{"compound": "NaIrF6", "space_group": "R-3m", "method": "PBEsol+SOC", "largest spin moment on one atom [μB]": 0.557, "largest orbital moment on one atom, in size [μB]": 0.187}
{"compound": "BiCrF6", "space_group": "R-3", "method": "PBEsol", "largest spin moment on one atom [μB]": 2.496}
{"compound": "CdFeC2O6", "space_group": "R-3", "system": "alternating spin-up and spin-down (0001) planes", "method": "r2SCAN", "largest spin moment on one atom [μB]": 3.591}
{"compound": "monoclinic wolframite-type copper tungstate", "space_group": "P2/c", "method": "PBEsol", "remark": "not the ground state", "largest spin moment on one atom [μB]": 0.618, "measured": "CuWO4 (triclinic cuproscheelite, P-1): ordered moment 0.67 μB (for Cu)"}
{"compound": "SrCrSi4O10", "space_group": "P4/ncc", "method": "vdW-DF-cx", "largest spin moment on one atom [μB]": 3.641}
{"compound": "CaVAs2O8", "space_group": "C2/m", "method": "r2SCAN", "largest spin moment on one atom [μB]": 0.990}
{"compound": "Cr4N", "space_group": "Fdd2", "system": "(0 1 0) face, 4.6 Å slab", "method": "PBEsol", "remark": "doubtful: differences from other cells or methods may come from unequal k-meshes, smearings or other settings", "largest spin moment on one atom [μB]": 1.312}
{"compound": "Li35CoO36", "space_group": "R-3m", "method": "r2SCAN", "largest spin moment on one atom [μB]": 1.919}
{"compound": "SrCaIrGaO6", "space_group": "Cm", "system": "+2% [001] uniaxial strain, lateral dimensions fixed", "method": "HSE06", "largest spin moment on one atom [μB]": 1.240}
{"compound": "CoPt3", "space_group": "Pm-3m", "system": "-1.5% uniaxial strain along [110]", "method": "PBEsol", "largest spin moment on one atom [μB]": 1.892, "uniaxial stress, positive in tension [GPa]": -5.270, "measured": "unstrained CoPt3 (Pm-3m): ordered moment 1.64 μB (for Co, polarized neutron diffraction)"}
{"compound": "Ce2CN2O2", "space_group": "P-3m1", "method": "HSE06", "largest spin moment on one atom [μB]": 0.932}
{"compound": "MnIn2S2Se2", "space_group": "C2", "system": "spin spiral, turn angle 120°", "method": "LDA", "largest spin moment on one atom [μB]": 4.321, "energy relative to the parallel start [meV per Mn atom]": -20.22}
{"compound": "strontium iron niobate (Sr2FeNbO6)", "space_group": "Fm-3m", "method": "r2SCAN", "remark": "not the ground state", "largest spin moment on one atom [μB]": 4.064}
{"compound": "nickel tungstate (NiWO4)", "space_group": "P2/c", "method": "TPSS", "remark": "not the ground state", "largest spin moment on one atom [μB]": 1.585, "measured": "ordered moment 2.25 μB (single crystal, for Ni, single-crystal neutron diffraction)"}
{"compound": "Gd2ZrO5", "space_group": "Cmcm", "method": "HSEsol", "largest spin moment on one atom [μB]": 6.909}
{"compound": "FeNbGe2", "space_group": "Pmmn", "system": "AFM ↑↑↓↓", "method": "r2SCAN", "largest spin moment on one atom [μB]": 2.746}
{"compound": "CdMnSSe", "space_group": "Pmm2", "method": "TM", "largest spin moment on one atom [μB]": 4.355}
{"compound": "Cd2FeHgTe4", "space_group": "Pmm2", "method": "optB88-vdW+U", "largest spin moment on one atom [μB]": 3.626}
{"compound": "RbMnVBr6", "space_group": "P312", "system": "(11-20) face, 13.3 Å slab", "method": "HSE06", "largest spin moment on one atom [μB]": 4.654}
{"compound": "manganese niobate (MnNb2O6)", "space_group": "C2/m", "method": "MS2", "largest spin moment on one atom [μB]": 4.426}
{"compound": "hexagonal gadolinium oxide", "system": "(11-20) face, 5.6 Å slab", "method": "HSE06", "largest spin moment on one atom [μB]": 6.928}
{"compound": "akimotoite (MgSiO3)", "space_group": "R-3", "system": "Rh substituting for Mg, 1 in 14", "method": "AK13", "remark": "doubtful: differences from other cells or methods may come from unequal k-meshes, smearings or other settings", "largest spin moment on one atom [μB]": 0.842}
{"compound": "NaCrSe2", "space_group": "P-3m1", "system": "at 4.5 GPa", "method": "PBEsol", "largest spin moment on one atom [μB]": 2.910, "magnetocrystalline anisotropy (positive for an easy axis) [meV/atom]": 0.005, "magnetocrystalline anisotropy per volume (positive for an easy axis) [MJ/m³]": 0.042, "orbital moment of the most magnetic element [μB]": 0.007, "measured": "NaCrSe2 (R-3m) at ambient pressure: ordered moment 2.36 μB (for Cr, powder neutron diffraction)"}
{"compound": "lithium hexafluoromolybdate(IV) (Li2MoF6)", "space_group": "P312", "system": "biaxial ε_∥ = -1.5%, (0001) plane", "method": "OFR2", "largest spin moment on one atom [μB]": 1.664, "energy relative to the unstrained cell [meV/atom]": -5.023, "mean in-plane stress, positive in tension [GPa]": -1.194}
{"compound": "CoGa2O6", "space_group": "Pnnm", "method": "HSE06", "largest spin moment on one atom [μB]": 0.790}
{"compound": "Fr3FeF6", "space_group": "Fm-3m", "method": "HSE06", "largest spin moment on one atom [μB]": 4.271}
{"compound": "Mo2V2STe7", "space_group": "P3m1", "system": "+1% [0001] uniaxial strain, lateral dimensions fixed", "method": "HSE06+D3(BJ)", "largest spin moment on one atom [μB]": 1.417}
{"compound": "SrRuAlO6", "space_group": "P312", "method": "Hartree-Fock", "largest spin moment on one atom [μB]": 2.480}
{"compound": "NaFeO6Br", "space_group": "P312", "system": "at the lattice parameters of NaFeO6I", "method": "HSE06", "largest spin moment on one atom [μB]": 1.950}
{"compound": "copper(II) tantalate (CuTa2O6)", "space_group": "Imm2", "system": "(1 0 0) face, 8.5 Å slab", "method": "HSE06", "largest spin moment on one atom [μB]": 0.732}
{"compound": "CaVO2", "space_group": "C2/m", "method": "LDA", "largest spin moment on one atom [μB]": 2.089}
{"compound": "PbFe2I6", "space_group": "C2/m", "method": "optB88-vdW", "largest spin moment on one atom [μB]": 3.428}